Calculated properties

Formula	Space group	System	measured	Method	Remark	Result
cubic RuSe$_2$	-	$\mathrm{H_{i}}$, in the growth that favours it most	-	r²SCAN with HSE06 band edges	-	formation energy for E$_F$ in the middle of the band gap 1.07 eV
Nb$_2$V$_4$C$_3$S$_3$	C2/c	-	-	r²SCAN	-	V–C nearest-neighbor distance 2.03 Å; Nb–C nearest-neighbor distance 2.17 Å; V–S nearest-neighbor distance 2.49 Å
β-AgAlO$_2$	-	(110) facet, AlO-terminated, with O beneath, from the bulk band edges	-	HSE06	-	valence band maximum below the vacuum level 7.5 eV
MgRh$_2$Ga	P4/mmm	-	-	r²SCAN	-	main component V$_{zz}$ of the EFG tensor at Mg -0.38 ×10²¹ V/m²; EFG asymmetry parameter η at the Mg site 0.00; absolute value of the nuclear quadrupole coupling constant of magnesium 1.84 MHz; highest-frequency Mg NQR line 0.553 MHz; main component V$_{zz}$ of the EFG tensor at Rh -1.28 ×10²¹ V/m²; EFG asymmetry parameter η at the Rh site 0.06
SrNiAuCd	R3m	on the lattice of SrNiAuZn	-	MACE-MPA-0 (machine-learned potential)	without LO-TO splitting	maximum zone-center phonon frequency (no LO-TO splitting) 213 cm⁻¹
Al$_2$CS	I-42d	at 600 K	-	r²SCAN	-	lattice thermal conductivity along the a axis within a single 100 nm grain 17 W/(m·K); b-axis lattice thermal conductivity of a single 100 nm grain 17 W/(m·K); grain-interior phonon thermal conductivity parallel to c at 100 nm grain size 16 W/(m·K)
Cu$_2$AgP$_6$	P2$_1$/c	-	-	r²SCAN	-	net spin moment 0.0 μB per atom
Sr$_3$Ca$_2$Al$_5$Sn	P-6m2	$\mathrm{Cd_{Ca}}$, 16.7% Cd	-	r²SCAN	-	N(E) within ~0.4 eV of E$_F$ 0.410 states/eV per atom
Rb$_3$Sm$_3$ZrSe$_8$	R-3m	-	-	HSE06	4f levels left out	computed band gap 2.2 eV
LaIn$_3$Cu$_4$O$_8$	R-3m	-	-	PET-OMAD-S (machine-learned potential)	-	K$_0$ 117 GPa
ScZr$_2$N$_3$	P6$_3$mc	-	-	r²SCAN	-	resistivity ρ at 300 K 31 uOhm cm
BaAl$_3$	P6$_3$/mmc	-	-	r²SCAN	-	mean net atomic charge of Ba from Bader analysis 1.16 e; mean net atomic charge of Al from Bader analysis -0.39 e
CdCN$_2$ (01-12) [R-3m] deposited on Sr$_3$Ti$_2$O$_7$ (001) [I4/mmm]	-	-	-	r²SCAN+rVV10 with HSE06 band edges	-	hole barrier from CdCN$_2$ into Sr$_3$Ti$_2$O$_7$ 0.57 eV; electron barrier from Sr$_3$Ti$_2$O$_7$ into CdCN$_2$ 0.72 eV
Li2V18O39	C2/m	-	volume 11.38 Å³/atom (293 K, diffraction)	r²SCAN+U	-	mean atomic volume 11 Å³ per atom
Au$_6$Si	R-3m	-	-	SevenNet-l3i5 (machine-learned potential)	-	ΔE$_f$ 0.1 eV atom⁻¹
W2CoAl3	R-3m	-	-	PBEsol+DMFT	-	maximum long-time d-shell magnetic moment in the paramagnetic phase 0.089 μB; highest instantaneous on-site magnetic moment of the d electrons 1.343 μB; QP mass enhancement 1.169